NiCeGe [P6<sub>3</sub>/mmc]
functional: HSE
onset of strong absorption (10 per μm): 0.722 eV
reflectance at 589 nm: 62.45 %
refractive index at 589 nm: 3.364
extinction coefficient at 589 nm: 4.097
refractive index at 193 nm: 1.965
extinction coefficient at 193 nm: 2.304

BaOsB [P4/nmm]
functional: vdW-DF3-opt2
density: 7.25 g/cm³
energy above competing phases: 60 meV/atom
states at Fermi level: 1.14 per eV per atom

Hf2AuB2 [Cmmm]
functional: r²SCAN
unscreened plasma energy of free electrons: 5.63 eV
least unscreened plasma energy over polarisations: 4.96 eV
lowest plasmon: 18.21 eV
sunlight absorbed by an opaque piece: 45 %
daylight through a 10 nm film: 42 %
width of hyperbolic range: 0.00 eV

CaTa2O6 [P-31m]
functional: PET-OMAD-S (machine-learned potential)
elastic constant C44: 43.61 GPa
Poisson's ratio (Hill average): 0.295
longitudinal speed of sound in a polycrystal: 5.056 km/s
transverse speed of sound in a polycrystal: 2.727 km/s
elastic Debye temperature: 383.8 K

MnIBr<sub>4</sub> [C2/c]
functional: r²SCAN+U+rVV10
calculated whole band gap of the insulating spin: 1.56 eV

CdCu<sub>2</sub>SiS<sub>4</sub> [Pmn2<sub>1</sub>], under 5 GPa
functional: r²SCAN
median energy of the optical transitions: 5.985 eV

Sc2AsP [P63/mmc]
functional: r²SCAN
field gradient Vzz (Sc): -1.11 ×10²¹ V/m²
field gradient's asymmetry (Sc): 0.00
quadrupole coupling size (Sc): 5.88 MHz
highest NQR line (Sc): 1.26 MHz
field gradient Vzz (As): -0.51 ×10²¹ V/m²
field gradient's asymmetry (As): 0.00

InScYN<sub>3</sub> [I4mm], under biaxial strain of +1.6% in the (001) plane
functional: LDA
energy relative to the unstrained cell: 6.372 meV/atom
mean in-plane stress, positive in tension: 4.920 GPa

Al<sub>15</sub>WZr<sub>32</sub>C<sub>16</sub> [P6<sub>3</sub>/mmc]
functional: r²SCAN
density: 5.55 g/cm³
energy above competing phases: 80 meV/atom
cohesive energy: 6.41 eV/atom
states at Fermi level: 0.29 per eV per atom

Hg<sub>3</sub>SeTe<sub>2</sub> [I-4m2], -1.5% uniaxial strain parallel to [100]
functional: r²SCAN
lowest optical phonon at the zone centre (negative if imaginary): 13.88 cm⁻¹

Zn<sub>2</sub>PtLa<sub>8</sub> [C2/m]
functional: r²SCAN
electrons per atom (filled shells, Zn 3d): 9.9
band centre from the Fermi level (filled shells, Zn 3d): -7.07 eV

BiSnIn<sub>14</sub> [P4/mmm]
functional: r²SCAN
states at the Fermi level: 0.44 per eV per atom

Ca2MnTe3 [Cmcm]
functional: r²SCAN
mean field temperature: 198 K
Curie Weiss temperature: -248 K

Zn3Te2Se [Cc]
functional: r²SCAN+rVV10 and r²SCAN
remark: signs depend on the cell's orientation
piezoelectric strain coefficient (d31): -0.2 pC/N
piezoelectric strain coefficient (d32): -0.3 pC/N
piezoelectric strain coefficient (d33): 0.6 pC/N
piezoelectric strain coefficient (d35): 0.0 pC/N

K2TiAs2 [#72]
functional: r²SCAN
volume: 31 Å³/atom

alpha-quartz SiO2 [P3221], Hf on Si's site next to S on O's site
functional: PBE0
remark: the host may rearrange around Hf_Si–S_O(+2)
transition level above valence band (+2/+1): 1.47 eV

CaBaGeO<sub>4</sub> [P2<sub>1</sub>/m]
functional: r²SCAN
remark: has imaginary modes; without LO-TO splitting
highest zone-center phonon frequency: 782 cm-1

V<sub>2</sub>SrF<sub>6</sub> [P-31m]
functional: r²SCAN+U and HSE06
highest polar longitudinal frequency: 517 cm-1

CrRb<sub>2</sub>Cl<sub>2</sub>F<sub>4</sub> [I4/mmm]
functional: r²SCAN+U
quadrupole coupling size (Cr): 22.9 MHz
highest NQR line (Cr): 11.5 MHz
field gradient Vzz (Cl): 13.5 ×10²¹ V/m²
field gradient's asymmetry (Cl): 0.00
quadrupole coupling size (Cl): 26.7 MHz
highest NQR line (Cl): 13.3 MHz

VCrCa<sub>2</sub>O<sub>6</sub> [P2<sub>1</sub>/c]
functional: r²SCANh
net magnetic moment: 0.0 μB/atom

BaS2 [C2/c], interstitial H, in the growth that favours it most
functional: r²SCAN+rVV10 with HSE06 band edges
formation energy with Fermi level at valence band top (charge +1): 0.46 eV
formation energy with Fermi level at valence band top (charge 0): 1.86 eV
formation energy with Fermi level at valence band top (charge -1): 3.31 eV

NbFeO<sub>3</sub>F [P2<sub>1</sub>/m]
functional: r²SCAN+U
electrons per atom (filled shells, F 2p): 5.7
band centre from the valence band top (filled shells, F 2p): -4.88 eV

Aurivillius-phase W<sub>2</sub>Bi<sub>2</sub>O<sub>9</sub> [Pbcn], Pb substituting for Bi
functional: r²SCAN with HSE06 band edges
transition level above valence band (+1/-1): 1.14 eV
transition level below conduction band (+1/-1): 2.43 eV

Ag<sub>2</sub>PdBa [Cmcm]
functional: r²SCAN
mean interband ε2 from 800 to 2500 nm: 26

Ga<sub>2</sub>CuBa<sub>2</sub> [C2/m]
functional: r²SCAN
interband ε2 (0.5 eV): 60
interband ε2 (0.75 eV): 37
interband ε2 (1 eV): 27
interband ε2 (1.25 eV): 21
interband ε2 (1.5 eV): 17
interband ε2 (2 eV): 13

Ca6Ag2Zn [Fmmm]
functional: r²SCAN
absorption of a small sphere in water (400 to 700 nm): 62 μm²/μm³
absorption of a small sphere in water (700 to 1350 nm): 5.0 μm²/μm³

SnCr<sub>4</sub>S<sub>8</sub> [F-43m]
functional: r²SCAN+U
remark: the magnetic order is undecided
net magnetic moment: 0.9 μB/atom

delafossite copper indium oxide, -0.5% uniaxial strain parallel to [1-100]
functional: GGA-PBEsol
volume: 14 Å³/atom
lab value: unstrained CuInO2 (R-3m): volume 13.60 Å³/atom (diffraction)

Sn<sub>4</sub>Pd<sub>3</sub>NiCa<sub>2</sub> [P-4m2]
functional: r²SCAN
electrons per atom (filled shells, Ni 3d): 9.0
band centre from the Fermi level (filled shells, Ni 3d): -1.59 eV
electrons per atom (filled shells, Pd 4d): 9.4
band centre from the Fermi level (filled shells, Pd 4d): -3.47 eV
electrons per atom (filled shells, Sn 5s): 1.5
band centre from the Fermi level (filled shells, Sn 5s): -7.65 eV

Zn<sub>5</sub>Rh<sub>8</sub>B<sub>4</sub> [Cmmm]
functional: r²SCAN + spin-orbit coupling
remark: The undoped crystal's own electrons and holes change the coefficient by 10 μV/K or more up to 10²¹ per cm³ at 300 K, up to 10²¹ at 600 K and up to 10²¹ at 900 K, and the second set's often at heavier doping and lower temperature too. Those values hang on the overlap, and on giving electrons and holes the same relaxation time. r2SCAN can close a real gap
undoped conductivity over relaxation time (c, 300 K): 480 ×10¹⁸ per Ω m s
undoped conductivity over relaxation time (c, 600 K): 480 ×10¹⁸ per Ω m s
undoped conductivity over relaxation time (c, 900 K): 470 ×10¹⁸ per Ω m s

AlMg<sub>5</sub> [P-62m]
functional: r²SCAN
elastic constant (C11): 69.6 GPa
elastic constant (C12): 34.1 GPa
elastic constant (C13): 29.1 GPa
elastic constant (C33): 76.9 GPa
elastic constant (C44): 16.4 GPa

Ba<sub>2</sub>P<sub>2</sub>TeO<sub>9</sub>(001) [P-1], top layer Te, then O
functional: r²SCAN
calculated gap at face: 3.57 eV